Simulation summary

Crystal & Symmetry & Case & Theory & Remark & Result & observed \\
\hline
Rh$_{2}$UO$_{6}$ (rhodium uranium oxide) & P4$_{2}$/mnm, No. 136 & - & DFT-HSE06 & - & calculated energy band gap 2.06 eV & - \\
Ca$_{4}$Pu$_{3}$RuN$_{8}$ (calcium plutonium ruthenium nitride) & R$\bar{3}$m, No. 166 & - & DFT-r2SCAN & - & DOS at the Fermi level 0.24 per eV per atom & - \\
AgAlO$_{2}$ (silver aluminum oxide) & R$\bar{3}$m, No. 166 & cell parameters taken from AgGaO$_{2}$ & MN12-SX & - & calculated energy band gap 2.81 eV & unstrained AgAlO2 (3-layer polytype, R-3m): band gap = 3.2 eV (powder, diffuse reflectance) \\
hexagonal Mg(0001)/hexagonal MnSb(10$\bar{1}$0) interface & - & - & r²SCAN+rVV10 & - & work of interfacial separation 1.07 J/m²; d$_{min}$ (film–substrate) 2.81 angstrom; contact potential across the interface -0.818 eV & - \\
Tl$_{2}$AgSb (thallium silver antimonide) & Amm2, No. 38 & under 0.5 GPa pressure & DFT-PBEsol & - & density of states N(E) averaged over approximately E$_{F}$ ± 0.2 eV 0.331 states/eV per atom; ⟨v$_{F}$⟩ 8.113 10⁵ m/s & - \\
CoSi(BO$_{3}$)$_{2}$ & R$\bar{3}$, No. 148 & temperature: 600 K & r²SCAN+U & - & third-order anharmonic force in classically sampled thermal configurations as a percent of the harmonic force 15; four-phonon percentage of the total scattering rate of heat-carrying phonons 9; coherence contribution to lattice thermal conductivity in percent 6 & - \\
NiZn2Si2 & C2/m & - & DFT-r2SCAN & - & nickel 3d density of states at the Fermi energy per eV per nickel atom 0.28; zinc 3d density of states at the Fermi energy per eV per zinc atom 0.011; silicon 3p density of states at the Fermi energy per eV per silicon atom 0.23 & - \\
Sc3CSbN & P-3m1 & - & DFT-r2SCAN & - & formation enthalpy -1.22 eV atom⁻¹ & - \\
Ba$_{2}$CuO$_{3}$ (barium copper oxide) & Immm, No. 71 & Ba 3d5/2 core electrons & DFT-HSE06 & - & binding energy with respect to the top of the valence band 773.69 eV & - \\
K$_{3}$CuH$_{4}$ (potassium copper hydride) & Pmmn, No. 59 & - & DFT-r2SCAN & elastically unstable & stiffness coefficient c$_{11}$ 35.5 GPa; stiffness coefficient c$_{12}$ 13.0 GPa; stiffness coefficient c$_{13}$ 5.7 GPa; stiffness coefficient c$_{22}$ 41.9 GPa; stiffness coefficient c$_{23}$ 17.5 GPa; stiffness coefficient c$_{33}$ 36.0 GPa & - \\
CrSbTe$_{3}$ & Pnma, No. 62 & Mössbauer hyperfine parameters of 121Sb & r²SCAN+rVV10 & - & Sb isomer shift δ (vs. InSb) -4.99 mm/s; Sb Mössbauer quadrupole coupling constant e²qQ 6.36 mm/s; V$_{zz}$(Sb) -14.5 ×10²¹ V/m²; quadrupole asymmetry parameter for antimony 0.29 & - \\
hexagonal NbN(10$\bar{1}$0)/cubic BAs(110) interface & - & - & r²SCAN+rVV10 & this method failed a lab check: work of separation & work of interfacial separation 0.73 J/m² & - \\
Te$_{2}$Se & P$\bar{3}$m1, No. 164 & - & r²SCAN+rVV10 & - & unscreened intraband plasma energy 4.30 eV; energy of the lowest plasmon mode 5.87 eV; plasmonic figure of merit −ε′/ε″ at 633 nm 5.4; solar energy absorption of an opaque layer 6 %; daylight transmittance of a 10 nm film 20 %; width of the hyperbolic frequency range 0.28 eV & - \\
Na$_{2}$NpTeO$_{7}$ & Ama2, No. 40 & - & DFT-r2SCAN & - & maximum sphere-projected spin moment 0.85 μ_B; average spin splitting in the highest 1 eV of occupied states 0.029 eV; average spin splitting in the lowest 1 eV of unoccupied states 0.010 eV & - \\
LaRhAs & I41md & - & DFT-r2SCAN & - & V/N 22.0 Å³/atom & volume = 21.84 Å³/atom (diffraction) \\
chalcopyrite NaPN2 & I-42d & holes & r²SCAN + spin-orbit coupling & - & peak thermoelectric power factor per relaxation time at room temperature 48 ×10¹⁰ W/(m K² s); peak thermoelectric power factor per relaxation time at 600 K 61 ×10¹⁰ W/(m K² s); peak thermoelectric power factor per relaxation time at 900 K 57 ×10¹⁰ W/(m K² s) & - \\
NaCaMgFeSi$_{4}$O$_{12}$ & C2, No. 5 & - & r²SCAN+U & without LO-TO splitting & highest Γ-point phonon frequency 1048 cm⁻¹ & - \\
Sc$_{2}$WC$_{2}$ (scandium tungsten carbide) & C2/c, No. 15 & - & DFT-r2SCAN & - & CIELAB lightness L* 67; CIELAB red-green coordinate a* 8; colour coordinate b* 2; colour coordinate C* (CIELAB) 8 & - \\
In$_{7}$Ga$_{2}$Sn$_{2}$ intermetallic & C2/m, No. 12 & - & DFT-r2SCAN & - & distance between the nearest indium and gallium atoms 2.98 angstrom; distance between the nearest gallium and tin atoms 2.99 angstrom; minimum In–In interatomic distance 3.10 angstrom & - \\
Y$_{6}$SeO$_{12}$ & R$\bar{3}$, No. 148 & $\mathrm{Mg_{Y}}$ defect & r²SCAN with HSE06 band edges & further charges may be stable & full width at half maximum of the emission band at room temperature for electron capture at charge 0 0.72 eV & - \\
Ag$_{2}$CdSnSe$_{2}$S$_{2}$ & C2, No. 5 & - & r²SCAN+rVV10 and r²SCAN & - & stiffness coefficient c$_{11}$ 70.6 GPa; stiffness coefficient c$_{12}$ 49.3 GPa; stiffness coefficient c$_{13}$ 45.3 GPa; stiffness coefficient c$_{22}$ 61.9 GPa; stiffness coefficient c$_{23}$ 51.6 GPa; stiffness coefficient c$_{33}$ 71.4 GPa & - \\
BaNb$_{2}$O$_{6}$ (barium niobium oxide) & Pbam, No. 55 & - & DFT-r2SCAN & - & electron density-of-states effective mass 1.7 m_0; N$_{c}$ at room temperature 5.4e+19 cm^-3; energy separation between the two lowest conduction bands 0.05 eV; hole effective mass 2.3 m_0; density of states effective mass of holes 3.1 m_0; effective density of states in the valence band at room temperature 1.3e+20 cm^-3 & - \\
Cs2ZnV3F12 & R-3m & - & r²SCAN+U & - & formation enthalpy -3.11 eV atom⁻¹ & - \\
Ba$_{2}$SiSe$_{4}$ & P2$_{1}$/m, No. 11 & - & r²SCAN+rVV10 and r²SCAN & - & frequency of the strongest Raman-active phonon 230 cm⁻¹; area percentage of the strongest Raman peak 39; Raman efficiency dS/dΩ of the most intense line 790 ×10⁻⁹ per cm per sr; Raman scattering efficiency integrated over the whole spectrum 2000 ×10⁻⁹ per cm per sr; ⟨ε$_{∞}$⟩ 5.18 & - \\